Computed values

Calculations on orthorhombic Ca2CuGe3 (#69) with r2SCAN meta-GGA yield a volume-specific absorption cross-section σ_abs/V of a small sphere in H₂O (400–700 nm) of 10 μm²/μm³ and a volume-specific absorption cross-section σ_abs/V of a small sphere in H₂O (700–1350 nm) of 5.6 μm²/μm³.

Calculations on CuAl (P21/m) with r2SCAN meta-GGA yield an interband contribution to ε2 at 0.5 eV of 49, an interband contribution to ε2 at 0.75 eV of 37, an interband contribution to ε2 at 1 eV of 41, an interband contribution to ε2 at 1.25 eV of 39, an interband contribution to ε2 at 1.5 eV of 32 and an interband contribution to ε2 at 2 eV of 30.

Calculations on substitutional Pm on the Te site in monoclinic Cu10Te4S13 (#8) (site 2a at 0.21 0 0.53, in the growth that favours it most) with r2SCAN with HSE06 band edges yield a defect formation energy at mid-gap of 1.90 eV.

Calculations on chalcopyrite zinc silicon phosphide with r2SCAN meta-GGA yield a hydrogenic acceptor ionization energy EA of 39.9 meV, a hydrogenic donor binding energy of 45.3 meV, an effective Bohr radius of a hydrogenic donor of 13.8 Å and a static permittivity εs in the screened Coulomb potential of a point charge of 11.2.

With r2SCAN meta-GGA, we obtain for hexagonal TiMoGaC (#186) a plasma energy of 3.78 eV, a Fermi-surface rms average of vF of 4.22 ×10⁵ m/s, a ρλ of 15.1 ×10⁻¹⁶ Ω m², a lowest Drude plasma frequency of 2.74 eV, a maximum plasma frequency of 4.20 eV and a resistivity scaling figure of merit ρλ for the best axis of 12.4 ×10⁻¹⁶ Ω m².

With r2SCAN+SOC, we obtain for trigonal TlGeVI6 (#149) a MAE per unit volume of 1.22 MJ/m³ and a magnetocrystalline anisotropy (MCA) of 2.6 meV per magnetic atom.

With r2SCAN meta-GGA, we obtain for a tetragonal AgZn2AlO4(112) slab (#121) a γ_surf of 1.19 J/m2.

With HSE06 hybrid DFT, we obtain for hexagonal HfZr2 (#191) a N(E) within ~0.2 eV of EF of 0.512 states/eV per atom and a Fermi velocity averaged over the Fermi surface of 3.688 10⁵ m/s.

With r2SCAN meta-GGA, we obtain for rhombohedral Pd4Zn3In (#166) a 5p orbital population per In atom (occupied states) of 2.5 and an occupied In 5p band centre relative to EF of -3.68 eV.

With r2SCAN+rVV10, we obtain for orthorhombic sodium germanate (#36) an average volume per atom of 13.5 Å3/atom. Measurements on it find a volume of 13.83 Å³/atom (diffraction).

With r2SCAN+rVV10, we obtain for triclinic C13H13ClCuN2O2 (#2) a formation energy relative to the convex hull of 229 meV per atom, a cohesive energy Ec of 4.90 eV atom⁻¹ and a crystal density of 1.80 g/cc.

Calculations on monoclinic AsSe2 (#12) with r2SCAN and r2SCAN+rVV10 (remark: has imaginary modes) yield an ion-clamped dielectric constant of 13.4, an optical index n of 3.66, an optical birefringence of 1.653, a sub-bandgap reflectance of 0.326, an electronic polarisability of 14.7 Å³ per formula unit and a highest longitudinal-optic (LO) polar mode frequency of 287 cm-1.

Calculations on recoil-free γ-ray resonance absorption by tin-119 in orthorhombic SrCaSn3 (#63) with r2SCAN meta-GGA yield an average Mössbauer isomer shift (IS) referenced to CaSnO3 or SnO2 of 2.20 mm/s.

Calculations on Fe2IrB3 (R32) with PET-OMat-S (machine-learned potential) yield a polycrystalline shear modulus in the Voigt-Reuss-Hill approximation of 143.2 GPa, a polycrystalline Young's modulus (Hill) of 367.8 GPa, an elastic stiffness coefficient c11 of 407.7 GPa, an elastic stiffness coefficient c12 of 184.0 GPa, an elastic stiffness coefficient c13 of 213.6 GPa and an elastic stiffness coefficient c33 of 554.8 GPa.

With r2SCAN meta-GGA, we obtain for Ba6Mn2N6O (R-3) a frequency of the lowest Γ-point optical mode (negative values denote imaginary frequencies) of -242.7 cm-1.

Calculations on tetragonal Sc4GaS3 (#139) with r2SCAN meta-GGA yield a crystal density of 3.86 g/cc, an energy relative to the most stable decomposition products of 21 meV per atom and a DOS(EF) of 0.25 per eV per atom.

Calculations on As vacancy in BaMgAsF (P4/nmm) with r2SCAN with HSE06 band edges (remark: further charges may be stable) yield a zero-phonon energy for electron capture at a centre of charge +2 of 1.65 eV, a Franck–Condon shift for electron capture at charge +2 of 0.45 eV, an average phonon energy for electron capture in charge state +2 of 29 meV, a lower limit of the Huang-Rhys parameter for electron capture at q = +2 of 15.5, a classical barrier height Eb for radiationless electron capture at defect charge +2 of 0.81 eV and a PL peak position for radiative electron capture by the +2 charge state of 1.20 eV.

Calculations on orthorhombic GeSeCl2 (#52) with r2SCAN+rVV10 yield a formation energy relative to the convex hull of 14 meV per atom, a cohesive energy Ec of 3.17 eV atom⁻¹ and a crystal density of 3.23 g/cc.

With r2SCAN+rVV10, we obtain for tetragonal Cu2MgSnTe4 (#111) (remark: may be too low, without LO-TO splitting) a frequency of the highest phonon mode of 292 cm-1.

With r2SCAN meta-GGA, we obtain for the B 1s XPS peak of orthorhombic LiBF4·H2O (#52) (reference: ZrB2, in space group 191) an EB referred to the valence-band maximum (VBM) of 190.97 eV, a shift in binding energy of 3.07 eV, an initial-state contribution to the core-level shift of -1.44 eV and a screening contribution to the core-level shift of 4.51 eV.

With r2SCAN+SOC, we obtain for hole-type charge carriers in triclinic C7H9N2NaO6 (#2) (remark: The undoped crystal's own electrons and holes change the coefficient by 10 μV/K or more up to 10¹⁸ per cm³ at 900 K, and the second set's often at heavier doping and lower temperature too. Those values hang on the gap, and on giving electrons and holes the same relaxation time. r2SCAN usually makes a gap too narrow. HSE06 gives these bands a gap of 2.17 eV; The holes are so heavy that they may hop rather than move in bands, which the calculation assumes) a 300 K Seebeck coefficient when doped to 1e+18 carriers per cubic centimeter of 705 μV/K, a 300 K Seebeck coefficient when doped to 1e+19 carriers per cubic centimeter of 507 μV/K, a 300 K Seebeck coefficient when doped to 1e+20 carriers per cubic centimeter of 307 μV/K and a 300 K Seebeck coefficient when doped to 1e+21 carriers per cubic centimeter of 100 μV/K.

Calculations on a Mg-on-Zn antisite defect in tetragonal MgCd2ZnTe4 (#82) (in the growth that favours it most) with r2SCAN+rVV10 with HSE06 band edges yield a defect formation energy at mid-gap of -0.02 eV.

Calculations on Na3Li3In2F12 (Ia-3d) with HSE06 hybrid DFT yield an ion-clamped dielectric constant of 1.93, an optical index n of 1.39, an optical birefringence of 0.000, a sub-bandgap reflectance of 0.027 and an electronic polarisability of 14.1 Å³ per formula unit.

Calculations on TiSi2(010) (Cmcm)/Li3P(0001) with r2SCAN+rVV10 with HSE06 band edges (remark: this method failed a lab check: a barrier's change between two metals on one substrate) yield a φBn of -0.138 eV and a φBp of 1.42 eV.